DFT results

| Crystal | Space group | Case | Theory | Remark | Result | observed |
|---|---|---|---|---|---|---|
| Ba2TiS4 | Pnma | interstitial Ti | r2SCAN+rVV10 with HSE06 band edges | From another starting structure this defect rearranged the whole cell, so a lower form exists, its energies are upper limits, and its levels may be wrong | photoluminescence linewidth at room temperature for recombination of a conduction-band electron with the defect in charge state +3 0.37 eV | - |
| rhombohedral CdAlAsTe | R3m, rhombohedral | - | DFT (LDA) | - | average electron effective mass 0.06 m_0 | - |
| rhombohedral Mg6SeTe5 | R3, rhombohedral | +3% biaxial strain in the (10-10) plane | DFT-r2SCAN | - | lowest optical phonon frequency at Γ (imaginary shown as negative) 44.57 cm-1 | - |
| Y2ZrN3 | C2/m | (131) surface | DFT-r2SCAN | - | electron work function 1.68 eV | - |
| monoclinic Ca5Si2N6 | C2/m, monoclinic | Ca vacancy, site 4h at 0 0.24 0.5 | r2SCAN with HSE06 band edges | - | photoluminescence linewidth at room temperature for recombination of a conduction-band electron with the defect in charge state -1 0.54 eV | - |
| monoclinic MgCoO2 | P21/m, monoclinic | at 600 K | r2SCAN+U | - | frequency at 50% cumulative lattice thermal conductivity 93 cm-1; frequency at 90% cumulative lattice thermal conductivity 316 cm-1 | - |
| orthorhombic Ta3SiC | Cmcm, orthorhombic | - | DFT-r2SCAN | - | high-frequency edge of the phonon DOS 746 cm-1; average phonon frequency 285 cm-1; Debye temperature from the mean phonon frequency 546 K; largest phonon band gap 145 cm-1; zero-point energy 52.9 meV per atom; specific heat at constant volume at 298 K 0.177 J g⁻¹ K⁻¹ | - |
| tetragonal argentic oxide | P42/mmc, tetragonal | - | DFT-r2SCAN | - | volume per atom 14.5 Å³/atom | AgO (C2/c): volume 13.33 Å³/atom (diffraction) |
| cubic dithallium dicadmium sulfate | - | - | AM05 | - | volume per atom 15.2 Å³/atom | volume 14.69 Å³/atom (diffraction) |
| Ni(111) deposited on TiO2(101) (rutile type) | - | - | r2SCAN+rVV10 with HSE06 band edges | - | E_c − E_F at the interface 0.588 eV | Ni on TiO2 (rutile): Schottky barrier for electrons 1.1 eV (film, 298 K, effective barrier, thermally grown oxide on Ti, current-voltage) |
| triclinic C2H12F6N2O6P2U2 | P-1, triclinic | (011) facet, top layer HF, then H and O | r2SCAN+rVV10 | - | specific surface energy 0.38 J/m2 | - |
| monoclinic Mg2Cd2TeSe3 | C2, monoclinic | CB electrons | r2SCAN+SOC | - | largest ratio of power factor to scattering time at room temperature 1.7 ×10¹⁰ W/(m K² s); largest ratio of power factor to scattering time at 600 K 4.6 ×10¹⁰ W/(m K² s); largest ratio of power factor to scattering time at 900 K 8.2 ×10¹⁰ W/(m K² s) | - |